Calculated properties

crystal, symmetry, case, measured, functional, remark, result
monoclinic KNaMn2Cl6, "C2/c, #15", -, -, r²SCAN+U+rVV10, -, energy above the ground-state hull 87 meV/atom; ρ 2.28 g/cm^3
Cs2PbF8, C2/m, -, -, r²SCAN, -, E_form -2.12 eV/atom
orthorhombic La2CoSe, "Cmcm, #63", -, -, r²SCAN+rVV10, -, La 5d partial density of states at the Fermi level per eV per La atom 0.46; La 4f partial density of states at the Fermi level per eV per La atom 0.076; Co 3d partial density of states at the Fermi level per eV per Co atom 0.29; Se 4p partial density of states at the Fermi level per eV per Se atom 0.042
PrFe4P12, Im-3, -, -, PBE+U, -, orientation-averaged shear modulus G 118 GPa; tensile modulus (isotropic) 277 GPa; Poisson coefficient ν in the isotropic approximation 0.171; elastic modulus C11 297 GPa; elastic modulus C12 63.9 GPa; elastic modulus C13 62.3 GPa
monoclinic Mg2Ta2O7, "C2/m, #12", lattice fixed to that of Mg2V2O7, -, HSE06, -, computed E_g^dir 5.306 eV
elpasolite K2LiAlH6, -, -, -, r²SCAN, -, cell volume per atom 11.8 A^3/atom
orthorhombic ScMnGa, "Imma, #74", -, -, r²SCAN, -, cell volume per atom 17.1 A^3/atom
orthorhombic La2Co3Al9, "Cmcm, #63", -, -, r²SCAN, the magnetic order is undecided, largest local moment 0.21 Bohr magnetons; spontaneous magnetization 0.03 T; abs((N_↑ − N_↓)/(N_↑ + N_↓)) at E_F 21 %; energy by which FM order is favored over the best competing order 2 meV per magnetic atom
θ-Al2O3, "C2/m, #12", -, "Al2O3 (R-3c): exciton binding 0.13 eV (from a model of the critical points, by vacuum ultraviolet spectroscopy); Al2O3 (sapphire, R-3c): refractive index 1.755 (at 1000 nm)", HSE06+BSE, -, binding energy of the lowest Q = 0 exciton 0.664 eV; optical gap (lowest bright exciton) 6.224 eV; refractive index at 589 nm including excitonic effects 1.732
tetragonal Ag2InBS4, "I-4, #82", "sulfur-site fluorine (F_S), at the allowed chemical potentials that minimize its formation energy", -, r²SCAN with HSE06 band edges, -, formation energy E_f of the defect with charge +1 for a Fermi level at the top of the valence band 0.52 eV; formation energy E_f of the defect with charge 0 for a Fermi level at the top of the valence band 1.75 eV; formation energy E_f of the defect with charge -1 for a Fermi level at the top of the valence band 2.72 eV
"Gd3Si5 contact on Si(001), with interfacial Cl", -, -, -, r²SCAN, -, interfacial energy γ 0.53 J/m2
BaYCuTe2Se, Cmcm, Te vacancy, -, r²SCAN+rVV10 with HSE06 band edges, further charges may be stable, "E_ZPL (hole capture, initial charge +1) 0.76 eV; reorganisation energy λ for hole capture by a centre of charge +1 0.55 eV; average vibrational quantum for hole capture by a center of charge +1 13 meV; S (Huang–Rhys, lower bound) for h⁺ capture at q = +1 41.1; classical nonradiative hole-trapping barrier (defect charge +1 before capture) 0.02 eV"